{"compound": "Rh3Pd2Pt4", "space_group": "#12", "method": "r²SCAN", "worst-axis ρ0λ [×10⁻¹⁶ Ω m²]": 8.23, "transport spin polarisation [%]": -4}
{"compound": "BaCuScTe2Se", "space_group": "#63", "method": "r²SCAN and r²SCAN+rVV10", "highest polar LO phonon frequency [cm^-1]": 248}
{"compound": "VCr4Al", "space_group": "P4/mmm", "method": "r²SCAN", "Al quadrupolar coupling constant CQ (absolute value) [MHz]": 1.61, "highest zero-field quadrupole resonance frequency of the Al nuclei [MHz]": 0.484}
{"compound": "Na2Tl2Cl7", "space_group": "#12", "method": "r²SCAN+rVV10", "energy above the convex hull [meV/atom]": 131, "cohesive energy of the solid [eV per atom]": 2.75, "ρ_calc [g/cc]": 3.48, "formation energy E_f calculated with spin–orbit coupling (SOC) [eV per atom]": -1.261}
{"compound": "Sc4NiSi8", "space_group": "#25", "method": "r²SCAN", "CIE L*": 77, "a*": 1, "b*": 1, "C*": 1}
{"compound": "Bi2NiRhO6", "space_group": "P21/c", "method": "r²SCAN+U", "density of states at the Fermi energy including spin-orbit interaction [per eV per atom]": 0.27}
{"compound": "Sr2LiAgIn4Sn2", "space_group": "#39", "system": "2/2 superlattice", "method": "TASK", "mean density of states in a window of roughly ±0.4 eV centred on EF [states/eV per atom]": 0.179}
{"compound": "PuI2", "space_group": "P63mc", "method": "HSE", "calculated minimum direct band gap [eV]": 0.46}
{"compound": "Fe3Pt", "space_group": "#223", "system": "parallel spin alignment", "method": "HSE", "maximum local spin moment [μ_B]": 3.208, "experiment": "Fe3Pt (ordered fcc, Pm-3m): ordered moment = 2.7 μB (for Fe)"}
{"compound": "HfNb3C4", "space_group": "R-3m", "method": "r²SCAN", "ΔHf [eV per atom]": -0.76}
{"compound": "kuznetsovite (Hg3(AsO4)Cl)", "method": "HSE", "calculated minimum direct band gap [eV]": 3.46, "calculated Eg (with SOC) [eV]": 3.32, "calculated lowest direct energy gap with spin–orbit effects [eV]": 3.43}
{"compound": "BaRh2Sn2", "space_group": "#139", "method": "r²SCAN", "nearest-neighbour bond length d(Rh–Sn) [Å]": 2.61, "nearest-neighbour bond length d(Ba–Sn) [Å]": 3.59}
{"compound": "Ca2ICl3", "space_group": "C2/m", "method": "r²SCAN+rVV10", "effective mass of electrons [m_e]": 1.10}
{"compound": "Ba4SeS2Te", "space_group": "Pmmm", "system": "+1% uniaxial strain along [001]", "method": "r²SCAN", "distance from S to its farthest first-shell neighbor [Å]": 3.364, "average strain perpendicular to the loading direction [%]": -0.285}
{"compound": "cubic BaNbO3(100)/orthorhombic SrHfO3(010) stack", "method": "r²SCAN+rVV10", "remark": "this method failed a lab check: work of separation", "ideal work of separation [J m-2]": 2.96}
{"compound": "PtIn31Sb32", "space_group": "#215", "method": "r²SCAN+rVV10", "bulk modulus B [GPa]": 46}
{"compound": "OsOF5", "space_group": "#33", "method": "HSE", "calculated minimum direct band gap [eV]": 2.83}
{"compound": "Cu2AgAu2Al2", "space_group": "#12", "method": "r²SCAN", "ratio of absorption cross-section to particle volume for a small sphere suspended in water at wavelengths of 400 to 700 nm [μm²/μm³]": 18, "ratio of absorption cross-section to particle volume for a small sphere suspended in water at wavelengths of 700 to 1350 nm [μm²/μm³]": 3.1}
{"compound": "Cs2NaBiCl6", "space_group": "#225", "method": "BEEF-vdW", "cell length a [Å]": 11.137, "experiment": "a = 10.839 Å (cubic double perovskite, single crystal, 300 K, X-ray diffraction)"}
{"compound": "YRhPt", "space_group": "#74", "method": "r²SCAN", "mean density of states in a window of roughly ±0.2 eV centred on EF [states/eV per atom]": 0.767, "orientationally averaged unscreened plasma frequency [eV]": 4.176, "directionally averaged resistivity–mean free path product [10⁻¹⁶ Ω m²]": 12.50}
{"compound": "Cs3AuBr2", "space_group": "#139", "method": "HSE", "calculated lowest direct band-gap energy E_dir [eV]": 3.315}
{"compound": "Hf2Ni9As", "space_group": "#123", "method": "r²SCAN", "plasma frequency ωp [eV]": 1.96, "rms band velocity at the Fermi level [×10⁵ m/s]": 2.38, "ρ0λ product [×10⁻¹⁶ Ω m²]": 32.0, "lowest plasma frequency ωp [eV]": 1.06, "maximum plasma frequency [eV]": 2.28, "product of resistivity and electron mean free path along the most favourable axis [×10⁻¹⁶ Ω m²]": 23.6}
{"compound": "AcAg2InF8", "space_group": "#10", "method": "r²SCAN", "Vzz(Ac) [×10²¹ V/m²]": 20.9, "electric field gradient asymmetry η at the actinium nucleus": 0.23}
{"compound": "BaY6Si3B6O24F2", "space_group": "#156", "method": "r²SCAN", "cv at 298 K [kJ/(kg K)]": 0.533}
{"compound": "MgTaBiO6", "space_group": "P42/mnm", "system": "random alloy", "method": "HSE", "calculated Eg (with SOC) [eV]": 2.38, "calculated bowing parameter b of the energy gap [eV]": 1.69}
{"compound": "Sc4IrAg2Zn", "space_group": "#166", "method": "r²SCAN", "mean density of states in a window of roughly ±0.2 eV centred on EF [states/eV per atom]": 0.635}
{"compound": "orthorhombic CaTiO3", "space_group": "#62", "system": "Ca monovacancy", "method": "HSE", "remark": "By its imaginary polar vibration the perfect crystal would distort at 0 K, and these numbers are for the undistorted form", "transition level (4+/3+) above Ev [eV]": 0.91, "transition level (4+/3+) below Ec [eV]": 3.01, "triple donor level (3+/2+) above Ev [eV]": 1.00, "triple donor level (3+/2+) below Ec [eV]": 2.92, "transition level (2+/2-) above Ev [eV]": 1.24, "transition level (2+/2-) below Ec [eV]": 2.68}
{"compound": "C17H11Cl2N3Zn", "space_group": "#2", "method": "HSE", "calculated Eg [eV]": 2.29}
{"compound": "LaBiO3", "space_group": "#62", "system": "negative charge carriers (e⁻)", "method": "HSE06 + spin-orbit coupling", "S (300 K, doping 1e+18 cm⁻³) [uV/K]": -698, "S (300 K, doping 1e+19 cm⁻³) [uV/K]": -500, "S (300 K, doping 1e+20 cm⁻³) [uV/K]": -304, "S (300 K, doping 1e+21 cm⁻³) [uV/K]": -125}
{"compound": "ZnIn2Ga9", "space_group": "P4/mmm", "method": "r²SCAN", "3d orbital population per Zn atom (occupied states)": 9.9, "centre of gravity of the occupied Zn 3d states with respect to the Fermi energy [eV]": -7.89, "5s orbital population per In atom (occupied states)": 1.2, "centre of gravity of the occupied In 5s states with respect to the Fermi energy [eV]": -4.45, "5p orbital population per In atom (occupied states)": 1.6, "centre of gravity of the occupied In 5p states with respect to the Fermi energy [eV]": -3.82}
{"compound": "Ti3MoGa", "space_group": "#63", "method": "r²SCAN", "unscreened Drude plasma energy [eV]": 2.46, "unscreened plasma energy (minimum over polarisation directions) [eV]": 2.02, "lowest plasmon energy [eV]": 18.17, "solar absorptance at zero transmittance [%]": 40, "daylight transmittance of a 10 nm film [%]": 16, "width of the hyperbolic region [eV]": 0.00}
{"compound": "B2 MgAu", "space_group": "#221", "method": "r²SCAN", "bulk modulus B [GPa]": 92}